| Compound | Space group | Case | Theory | Calculated E_gap [eV] | lab value |
|---|---|---|---|---|---|
| HfTa3C4 | P4/mmm | on the lattice of HfZr3C4 | r2SCAN | 0.00 | - |
| half-Heusler TiNiSn | - | pressure: 7.5 GPa | MS2 | 0.45 | - |
| SrMg₂Sb₂ | P3̄m1 | (0001) biaxial strain, ε = +2% | HSE06@PBE | 1.29 | - |
| Li₂O | Cmcm | - | HSE06 | 5.91 | Li2O (Fm-3m): band gap = 8.0 eV |